Simulation summary

Calculations on Ca2Pt3ZnSi4 (P-4m2) with r2SCAN meta-GGA yield a D(E_F) of 0.35 per eV per atom.

Calculations on interstitial H in zircon-type YAsO4 (I41/amd) (in the growth that favours it most) with r2SCAN with HSE06 band edges yield a formation energy (E_F = E_g/2) of 0.90 eV.

With r2SCAN meta-GGA, we obtain for YGe2 (No. 65) a relative increase in electrical resistivity with temperature at 300 K of 0.35 % per K, an electrical resistivity at 77 K of 12 micro-ohm cm, a resistivity of a 8 nm nanowire along the most favorable of the three axes at 300 K of 64 micro-ohm cm, a current-weighted carrier mean free path ℓ (300 K) of 4.9 nm, a Drude momentum relaxation time at 300 K of 6.5 fs and a Wiedemann–Franz electronic thermal conductivity at 300 K of 13 W/m·K.

Calculations on CsTlMoCl6 (No. 149) with r2SCAN+U+rVV10 yield an ab-plane effective electron mass of 3.8 m0.

With r2SCAN meta-GGA, we obtain for the (100) surface of cubic SrSnO3 (Pm-3m) (ending in SrO over SnO2, from the bulk band edges) an E_vac − E_VBM of 4.72 eV. In the lab, SrSnO3 (Pnma) shows a surface ionisation energy of 7.923 eV (film, 11 nm, in situ UPS).

Calculations on Ni6Sb (No. 166) with r2SCAN meta-GGA yield a ħω_p of 3.75 eV, a v_F,rms of 2.68 ×10⁵ m/s, a ρλ of 10.8 ×10⁻¹⁶ Ω m², a minimum plasma frequency of 2.74 eV, a largest principal plasma frequency of 4.17 eV and a figure of merit ρλ along the optimal transport axis of 8.88 ×10⁻¹⁶ Ω m².

Calculations on C11H16Cl2CuN4 (No. 2) with r2SCAN+rVV10 yield a bulk modulus of 21 GPa.

With HSE06 hybrid DFT, we obtain for La2GeS (No. 141) a computed band-gap energy of 0.00 eV.

Calculations on Ti4NbC4 (No. 87) with DFT (PBEsol) yield a formation enthalpy of -0.84 eV/atom.

With r2SCAN+rVV10, we obtain for C13H17FO2 (C2) an E_hull of 185 meV atom⁻¹, a cohesion energy of 4.68 eV/atom and a ρ_calc of 1.28 g/cc.

Calculations on EuCuTeF (No. 129) with r2SCAN meta-GGA yield a density of states effective mass for electrons of 0.37 m0, a N_C (300 K) of 5.6e+18 per cm³, a separation between the lowest conduction band and the next one of the same spin of 0.28 eV, an energy distance to the bottom of the conduction band of opposite spin of 0.04 eV, a valence-band density-of-states effective mass of 38 m0 and an effective density of states in the valence band at 300 K of 5.8e+21 per cm³.

Calculations on LiTl3F6 (No. 225) with r2SCAN shifted to the HSE06 gap yield an E_onset (direct absorption, α = 10/μm) of 4.36 eV, an α_dir(589 nm) of 0.00 per μm and a limiting efficiency of a 0.5-micrometre-thick solar cell based on the direct absorption spectrum of 0.0 %.

Calculations on CuGa5Te8 (P-42m) with r2SCAN+rVV10, for its lowest face yield a surface energy of 0.37 J m⁻² and an E_vac − E_VBM for this surface of 4.90 eV.

With r2SCAN+D3(BJ)-ATM, we obtain for the (11-20) surface of Rb2YScS4 (P-3m1) (5.9 Å film) a surface energy γ of 0.78 J m⁻².

With r2SCAN meta-GGA, we obtain for Ca2FePdN (No. 123) a ⟨q_Bader⟩(Ca) of 1.38 e, a ⟨q_Bader⟩(Fe) of 0.34 e, a ⟨q_Bader⟩(Pd) of -1.41 e and a ⟨q_Bader⟩(N) of -1.69 e.

Calculations on NaCl-type stannous selenide (uniaxially strained by -1.5% along [111]) with DFT-LDA yield a lowest Γ-point phonon frequency excluding acoustic modes (imaginary reported as negative) of 42.97 cm-1.